Calculated properties

Experiment gives unstrained GaSb (zincblende, F-43m) a band gap of 0.75 eV (300 K). When cubic gallium antimonide (+1.6% biaxial strain in the (111) plane) is calculated with SCAN0, the computed minimum direct band gap is 1.095 eV.

We ran DFT-r2SCAN on Al8RhSc2 (P4/mmm) and found that its elastic stiffness C11 is 209 GPa, its elastic stiffness C12 is 38.1 GPa, its elastic stiffness C13 is 57.9 GPa, its elastic stiffness C33 is 198 GPa, its elastic stiffness C44 is 80.2 GPa and its elastic stiffness C66 is 62.9 GPa.

When PbHfO3 (perovskite, Pbam) is measured, the band gap is 3.4 eV (optical measurement). When lead hafnate (R3c) is calculated with DFT-HSE06, the computed smallest direct gap is 4.07 eV and the bandgap calculated with spin–orbit coupling (SOC) is 3.78 eV.

When amorphous Al0.7Ga0.3O1.5 on 4H-SiC is calculated with r2SCAN with hybrid band edges (remark: a learned potential made the glass), the valence band discontinuity (hole barrier) is 2.939 eV.

We ran r2SCAN+U, Reuss's bound at 300 K on O4Ti2V (Cmmm) and found that its bulk modulus at room temperature (Reuss average, r2SCAN+U) is 163.1 GPa.

We ran DFT-r2SCAN on AgZn2 (C2/m) and found that its volume-normalised absorption cross-section of a small spherical particle in water over 400–700 nm is 12 μm²/μm³ and its volume-normalised absorption cross-section of a small spherical particle in water over 700–1350 nm is 2.6 μm²/μm³.

We ran DFT-r2SCAN on AgCuS4 (P2/c) and found that its DOS at E_F is 0.047 per eV per atom.

When a Ta substitutional on Ga (TaGa) in zinc blende gallium arsenide is calculated with r2SCAN with HSE06 band edges, the luminescence band width at room temperature for capture of an electron by the defect with charge +1 is 0.19 eV.

When MnCo (Pm-3m) is calculated with DFT-r2SCAN, the unscreened Drude plasma energy is 5.61 eV, the lowest plasmon energy ħω_pl is 7.89 eV, the solar absorptance of an opaque sample is 43 %, the daylight transmittance of a 10 nm film is 24 % and the ⟨ε_2^inter⟩ (800–2500 nm) is 21.

When AgLaPt4 (F-43m) is calculated with DFT (LDA), the electronic density of states near the Fermi level (within about 0.4 eV) is 0.565 states/eV per atom.

When MoTaW2 (Imm2) is calculated with DFT-r2SCAN, the bandgap calculated with spin–orbit coupling (SOC) is 0.00 eV.

When P2RhSi3 (P1) is calculated with DFT-r2SCAN, the Frohlich constant for electrons is 0.103, the electron-polaron binding energy E_b is 4.1 meV, the polaron effective mass m*_p (electron) is 0.32 m_e, the hole Fröhlich coupling constant is 0.117, the E_b (hole polaron) is 4.7 meV and the m* (hole polaron) is 0.54 m_e.

When F6KNp (Fm-3m) is calculated with DFT-r2SCAN, the energy separation to the next valence band of the same spin is 0.52 eV and the energy distance to the opposite-spin VBM is 2.86 eV.

We ran r2SCAN+rVV10 on TiAl3 (101) [I4/mmm] on a V2AlC (0001) [P6_3/mmc] substrate and found that its W_sep is 4.26 J m-2, its minimum atom–atom distance between film and substrate is 2.47 angstrom and its Φ(TiAl3) − Φ(V2AlC) is -0.44 eV.

We ran r2SCAN shifted to the HSE06 gap on KO5RuSr2 (Immm) and found that its refractive index in the long-wavelength limit is 2.17, its electronic part of the relative permittivity (ε_el) is 4.71, its real refractive index (589 nm) is 2.34, its Δn (long-wavelength limit) is 0.172, its Δn at 589 nm is 0.305 and its Abbe coefficient is 6.3.

When AsBr6CsSr (P312) is calculated with r2SCAN+rVV10 shifted to the HSE06 gap, the refractive index in the long-wavelength limit is 1.91, the electronic part of the relative permittivity (ε_el) is 3.65, the real refractive index (589 nm) is 2.00, the Δn (long-wavelength limit) is 0.007, the Δn at 589 nm is 0.011 and the Abbe coefficient is 13.

When BrF2K3 (Immm) (+4.5% uniaxial strain along [100]) is calculated with DD-r2SCANH, the computed energy gap is 8.42 eV.

Experiment gives GeSe (Pnma) a refractive index of 4.25 (at 589 nm). We ran revPBE+D3 on orthorhombic germanium selenide (remark: D3 may have made this false; of the electrons alone, at long wavelengths) and found that its RI is 4.03 and its birefringence magnitude is 0.266.

When NbOs3 (Pm-3m) is calculated with PBEsol+D3(BJ), the volume per atom is 14.4 Å3/atom.

When Cs3MnF6 (I4/mmm) is calculated with r2SCAN+U, the energy above the convex hull is 16 meV atom⁻¹ and the crystallographic density D_x is 4.44 g/cm3.

When MgZn2-type HoTc2 is calculated with DFT-r2SCAN, the energy width ΔE of the hyperbolic window is 0.00 eV and the ⟨ε_2^inter⟩ (800–2500 nm) is 66.

We ran r2SCAN + SOC on AgBr7Cs2 (I4/mmm) and found that its valence-band spin splitting is 0.00 meV, its valence-band linear Rashba/Dresselhaus spin-splitting coefficient is 0.00 eV Å, its spin-splitting energy ΔE (CB) is 0.00 meV and its spin-splitting parameter α of the conduction band is 0.00 eV Å.

When AcGe2LiPt2 (P-3m1) is calculated with DFT-r2SCAN, the CIELAB lightness L* is 77, the a* is 1, the CIE 1976 b* coordinate is 15 and the CIELAB chroma C* is 15.

We ran M05 on calcium bromide (R-3m) (on the lattice of CaCl2) and found that its computed energy gap is 6.35 eV.

When hole-type charge carriers in AsInS (P2_1/m) is calculated with r2SCAN + SOC (remark: The undoped crystal's own electrons and holes change the coefficient by 10 μV/K or more up to 10²⁰ per cm³ at 300 K, up to 10²⁰ at 600 K and up to 10²⁰ at 900 K, and the second set's often at heavier doping and lower temperature too. Those values, of which some even have their sign reversed, hang on the overlap, and on giving electrons and holes the same relaxation time. r2SCAN can close a real gap. HSE06 gives these bands no gap), the Seebeck coefficient at 900 K and a carrier concentration of 1e+18 cm⁻³ is -16 μV/K, the Seebeck coefficient at 900 K and a carrier concentration of 1e+19 cm⁻³ is -14 μV/K and the Seebeck coefficient at 900 K and a carrier concentration of 1e+21 cm⁻³ is 48 μV/K.

We ran r2SCAN + SOC on GeN5TaY2 (Cmc2_1) (remark: The undoped crystal's own electrons and holes change the coefficient by 10 μV/K or more up to 10¹⁸ per cm³ at 600 K and up to 10¹⁹ at 900 K, and the second set's often at heavier doping and lower temperature too. Those values, of which some even have their sign reversed, hang on the gap, and on giving electrons and holes the same relaxation time. r2SCAN usually makes a gap too narrow. HSE06 gives these bands a gap of 1.14 eV) and found that its undoped electrical conductivity over relaxation time along the a axis at room temperature is 1.4e-05 ×10¹⁸ per Ω m s, its undoped electrical conductivity over relaxation time along the a axis at 600 K is 0.018 ×10¹⁸ per Ω m s, its undoped electrical conductivity over relaxation time along the a axis at 900 K is 0.26 ×10¹⁸ per Ω m s, its undoped conductivity σ along lattice vector b divided by scattering time τ at 600 K is 0.0043 ×10¹⁸ per Ω m s and its undoped conductivity σ along lattice vector b divided by scattering time τ at 900 K is 0.061 ×10¹⁸ per Ω m s.

We ran DFT-r2SCAN on CuLa3S7Sn (P6_3) (remark: signs depend on the cell's orientation) and found that its r33 Pockels coefficient is 1.24 pm/V, its r13 Pockels coefficient is -0.52 pm/V, its r51 Pockels coefficient is 0.41 pm/V and its r41 Pockels coefficient is -0.19 pm/V.

We ran DFT-r2SCAN on Al3BC (P63/mmc) and found that its crystallographic density D_x is 2.75 g/cm3, its E_coh is 4.78 eV atom⁻¹ and its N(E_F) is 0.115 per eV per atom.

We ran DFT-r2SCAN on CaRh4Sb2 (P4_2/mnm) and found that its mean Ca Bader volume is 13.7 Å3, its mean Rh Bader volume is 18.3 Å3 and its mean Sb Bader volume is 21.1 Å3.

We ran r2SCAN + SOC on ZrCrP (Pnma) and found that its orbital magnetic moment of zirconium with spins along c is -0.003 μ_B and its zirconium orbital moment m_orb for S ∥ a is -0.002 μ_B.

When F6IrTl3 (Immm) is calculated with r2SCAN shifted to the HSE06 gap + SOC, the refractive index in the long-wavelength limit is 1.85, the electronic part of the relative permittivity (ε_el) is 3.41, the real refractive index (589 nm) is 1.90, the Δn (long-wavelength limit) is 0.050, the Δn at 589 nm is 0.065 and the Abbe coefficient is 18.

We ran r2SCAN+U on AlCo5O8 (R-3m) and found that its electron density-of-states effective mass is 2.2 m_e, its N_c at room temperature is 7.9e+19 cm^-3, its energy separation to the next conduction band of the same spin is 0.11 eV, its effective mass (holes) is 7.4 m_e, its hole density-of-states effective mass is 17 m_e and its hole effective density of states (Nv) at room temperature is 1.8e+21 cm^-3.